Calculated properties

Task: estimate the r²SCAN result for CuSiAsS (R3m, #160).
Answer: heat capacity at 50 K and constant volume 22.0 J/(mol K), heat capacity at 100 K and constant volume 48.4 J/(mol K), heat capacity at 200 K and constant volume 76.8 J/(mol K), heat capacity at 298 K and constant volume 87.6 J/(mol K), heat capacity at 600 K and constant volume 96.4 J/(mol K) and heat capacity at 1000 K and constant volume 98.4 J/(mol K)

Task: estimate the r2SCAN+rVV10 result for Rb2ZrAs2S6 (P-3, #147).
Answer: heat capacity at 50 K and constant volume 97 J/(mol K), heat capacity at 100 K and constant volume 168 J/(mol K), heat capacity at 200 K and constant volume 232 J/(mol K), heat capacity at 298 K and constant volume 253 J/(mol K), heat capacity at 600 K and constant volume 268 J/(mol K) and heat capacity at 1000 K and constant volume 273 J/(mol K)

Task: estimate the r2SCAN+rVV10 result for Cu2InGaTe4 (I-4, #82).
Answer: heat capacity at 50 K and constant volume 85.6 J/(mol K), heat capacity at 100 K and constant volume 149.6 J/(mol K), heat capacity at 200 K and constant volume 184.0 J/(mol K), heat capacity at 298 K and constant volume 192.8 J/(mol K), heat capacity at 600 K and constant volume 197.6 J/(mol K) and heat capacity at 1000 K and constant volume 199.2 J/(mol K)

Task: estimate the r²SCAN result for AgFeCr4Se8 (F-43m).
Answer: heat capacity at 50 K and constant volume 95 J/(mol K), heat capacity at 100 K and constant volume 217 J/(mol K), heat capacity at 200 K and constant volume 304 J/(mol K), heat capacity at 298 K and constant volume 328 J/(mol K), heat capacity at 600 K and constant volume 343 J/(mol K) and heat capacity at 1000 K and constant volume 347 J/(mol K)

Q: What does r2SCAN+U give for rhodochrosite (manganese carbonate) (MnCO3) (R-3c, #167)?
A: The heat capacity at 50 K and constant volume is 11.5 J/(mol K), the heat capacity at 100 K and constant volume is 36.5 J/(mol K), the heat capacity at 200 K and constant volume is 64.0 J/(mol K), the heat capacity at 298 K and constant volume is 79.0 J/(mol K), the heat capacity at 600 K and constant volume is 103.5 J/(mol K) and the heat capacity at 1000 K and constant volume is 115.0 J/(mol K).
In experiments on it, the heat capacity is 81.5 J/(mol K) (298.15 K, evaluated table of thermochemical data).

Q: What does r²SCAN give for NiPd3Si4 (P2_1/m, #11)?
A: The heat capacity at 50 K and constant volume is 37.6 J/(mol K), the heat capacity at 100 K and constant volume is 99.2 J/(mol K), the heat capacity at 200 K and constant volume is 160.0 J/(mol K), the heat capacity at 298 K and constant volume is 180.0 J/(mol K), the heat capacity at 600 K and constant volume is 194.4 J/(mol K) and the heat capacity at 1000 K and constant volume is 197.6 J/(mol K).

Task: estimate the r2SCAN+rVV10 result for Se2Cl2 (diselenium dichloride) (P2_1/c, #14).
Answer: heat capacity at 50 K and constant volume 48.0 J/(mol K), heat capacity at 100 K and constant volume 71.2 J/(mol K), heat capacity at 200 K and constant volume 88.8 J/(mol K), heat capacity at 298 K and constant volume 94.4 J/(mol K), heat capacity at 600 K and constant volume 98.4 J/(mol K) and heat capacity at 1000 K and constant volume 99.2 J/(mol K)

Q: What does r²SCAN give for MgPd2Sn (Fm-3m, #225)?
A: The heat capacity at 50 K and constant volume is 42.0 J/(mol K), the heat capacity at 100 K and constant volume is 72.4 J/(mol K), the heat capacity at 200 K and constant volume is 90.8 J/(mol K), the heat capacity at 298 K and constant volume is 95.6 J/(mol K), the heat capacity at 600 K and constant volume is 98.8 J/(mol K) and the heat capacity at 1000 K and constant volume is 99.2 J/(mol K).

Task: estimate the r2SCAN+rVV10 result for BaSrMgBi2 (Cmc2_1, #36).
Answer: heat capacity at 50 K and constant volume 69.0 J/(mol K), heat capacity at 100 K and constant volume 101.5 J/(mol K), heat capacity at 200 K and constant volume 117.5 J/(mol K), heat capacity at 298 K and constant volume 121.5 J/(mol K), heat capacity at 600 K and constant volume 124.0 J/(mol K) and heat capacity at 1000 K and constant volume 124.5 J/(mol K)

Task: estimate the r²SCAN result for Ag6(AsF6)F6 (R-3, #148).
Answer: heat capacity at 50 K and constant volume 167 J/(mol K), heat capacity at 100 K and constant volume 272 J/(mol K), heat capacity at 200 K and constant volume 376 J/(mol K), heat capacity at 298 K and constant volume 418 J/(mol K), heat capacity at 600 K and constant volume 458 J/(mol K) and heat capacity at 1000 K and constant volume 467 J/(mol K)

Task: estimate the r²SCAN result for rhombohedral neodymium oxyfluoride (NdOF).
Answer: heat capacity at 50 K and constant volume 10.2 J/(mol K), heat capacity at 100 K and constant volume 29.7 J/(mol K), heat capacity at 200 K and constant volume 53.7 J/(mol K), heat capacity at 298 K and constant volume 63.6 J/(mol K), heat capacity at 600 K and constant volume 71.7 J/(mol K) and heat capacity at 1000 K and constant volume 73.8 J/(mol K)

Q: What does r2SCAN+rVV10 give for Cr2S2IBr (Pmm2, #25)?
A: The heat capacity at 50 K and constant volume is 37.8 J/(mol K), the heat capacity at 100 K and constant volume is 79.8 J/(mol K), the heat capacity at 200 K and constant volume is 122.4 J/(mol K), the heat capacity at 298 K and constant volume is 136.2 J/(mol K), the heat capacity at 600 K and constant volume is 145.8 J/(mol K) and the heat capacity at 1000 K and constant volume is 148.2 J/(mol K).

Q: What does r2SCAN+rVV10 give for La5GaSe8 (I-4)?
A: The heat capacity at 50 K and constant volume is 160 J/(mol K), the heat capacity at 100 K and constant volume is 276 J/(mol K), the heat capacity at 200 K and constant volume is 328 J/(mol K), the heat capacity at 298 K and constant volume is 339 J/(mol K), the heat capacity at 600 K and constant volume is 347 J/(mol K) and the heat capacity at 1000 K and constant volume is 349 J/(mol K).

Task: estimate the r²SCAN result for HfTi2Ni3PdAs4 (Pm, #6).
Answer: heat capacity at 50 K and constant volume 63 J/(mol K), heat capacity at 100 K and constant volume 160 J/(mol K), heat capacity at 200 K and constant volume 234 J/(mol K), heat capacity at 298 K and constant volume 255 J/(mol K), heat capacity at 600 K and constant volume 270 J/(mol K) and heat capacity at 1000 K and constant volume 273 J/(mol K)

Q: What does r²SCAN give for perovskite CaNbO3?
A: The heat capacity at 50 K and constant volume is 12.0 J/(mol K), the heat capacity at 100 K and constant volume is 40.5 J/(mol K), the heat capacity at 200 K and constant volume is 81.0 J/(mol K), the heat capacity at 298 K and constant volume is 100.0 J/(mol K), the heat capacity at 600 K and constant volume is 117.5 J/(mol K) and the heat capacity at 1000 K and constant volume is 122.0 J/(mol K).

Task: estimate the r²SCAN result for Ag2NiCr2Se6 (C2/m, #12).
Answer: heat capacity at 50 K and constant volume 101 J/(mol K), heat capacity at 100 K and constant volume 188 J/(mol K), heat capacity at 200 K and constant volume 245 J/(mol K), heat capacity at 298 K and constant volume 261 J/(mol K), heat capacity at 600 K and constant volume 271 J/(mol K) and heat capacity at 1000 K and constant volume 273 J/(mol K)

Q: What does r²SCAN give for polar orthorhombic hafnium oxide (HfO2) (Pca2_1, #29)?
A: The heat capacity at 50 K and constant volume is 8.1 J/(mol K), the heat capacity at 100 K and constant volume is 22.2 J/(mol K), the heat capacity at 200 K and constant volume is 44.1 J/(mol K), the heat capacity at 298 K and constant volume is 56.4 J/(mol K), the heat capacity at 600 K and constant volume is 69.0 J/(mol K) and the heat capacity at 1000 K and constant volume is 72.6 J/(mol K).
Experiment gives HfO2 (phase not stated) a heat capacity of 60.25 J/(mol K) (298.15 K).

Task: estimate the r²SCAN result for BaSr(CO3)2 (C2/c, #15).
Answer: heat capacity at 50 K and constant volume 45 J/(mol K), heat capacity at 100 K and constant volume 98 J/(mol K), heat capacity at 200 K and constant volume 140 J/(mol K), heat capacity at 298 K and constant volume 164 J/(mol K), heat capacity at 600 K and constant volume 209 J/(mol K) and heat capacity at 1000 K and constant volume 231 J/(mol K)

Task: estimate the r2SCAN+U+rVV10 result for CsVBr3 (P6_3/mmc, #194).
Answer: heat capacity at 50 K and constant volume 64.0 J/(mol K), heat capacity at 100 K and constant volume 97.5 J/(mol K), heat capacity at 200 K and constant volume 116.0 J/(mol K), heat capacity at 298 K and constant volume 120.5 J/(mol K), heat capacity at 600 K and constant volume 123.5 J/(mol K) and heat capacity at 1000 K and constant volume 124.5 J/(mol K)

Task: estimate the r²SCAN result for Cs2HfGe3O9 (P63/m).
Answer: heat capacity at 50 K and constant volume 82 J/(mol K), heat capacity at 100 K and constant volume 154 J/(mol K), heat capacity at 200 K and constant volume 240 J/(mol K), heat capacity at 298 K and constant volume 286 J/(mol K), heat capacity at 600 K and constant volume 344 J/(mol K) and heat capacity at 1000 K and constant volume 362 J/(mol K)

Q: What does r2SCAN+rVV10 give for Tl2CS3 (thallium(I) trithiocarbonate) (C2/c, #15)?
A: The heat capacity at 50 K and constant volume is 67.8 J/(mol K), the heat capacity at 100 K and constant volume is 93.0 J/(mol K), the heat capacity at 200 K and constant volume is 115.2 J/(mol K), the heat capacity at 298 K and constant volume is 126.6 J/(mol K), the heat capacity at 600 K and constant volume is 141.6 J/(mol K) and the heat capacity at 1000 K and constant volume is 146.4 J/(mol K).
When Tl2CS3 (phase not stated) is measured, the heat capacity is 136.5 J/(mol K) (298 K).

Task: estimate the r²SCAN result for MgGeN2 (magnesium germanium nitride) (Cm, #8).
Answer: heat capacity at 50 K and constant volume 4.8 J/(mol K), heat capacity at 100 K and constant volume 20.4 J/(mol K), heat capacity at 200 K and constant volume 49.2 J/(mol K), heat capacity at 298 K and constant volume 68.0 J/(mol K), heat capacity at 600 K and constant volume 89.6 J/(mol K) and heat capacity at 1000 K and constant volume 96.0 J/(mol K)

Task: estimate the r2SCAN+rVV10 result for orthorhombic silicon disulfide (SiS2).
Answer: heat capacity at 50 K and constant volume 15.9 J/(mol K), heat capacity at 100 K and constant volume 30.6 J/(mol K), heat capacity at 200 K and constant volume 50.1 J/(mol K), heat capacity at 298 K and constant volume 60.3 J/(mol K), heat capacity at 600 K and constant volume 70.5 J/(mol K) and heat capacity at 1000 K and constant volume 73.2 J/(mol K)
In experiments on SiS2 (Ibam), the heat capacity is 18.52 cal/(mol K) (298 K).

Task: estimate the r2SCAN+rVV10 result for HgBeTe2 (Cm).
Answer: heat capacity at 50 K and constant volume 42.8 J/(mol K), heat capacity at 100 K and constant volume 65.6 J/(mol K), heat capacity at 200 K and constant volume 84.0 J/(mol K), heat capacity at 298 K and constant volume 91.2 J/(mol K), heat capacity at 600 K and constant volume 97.6 J/(mol K) and heat capacity at 1000 K and constant volume 98.8 J/(mol K)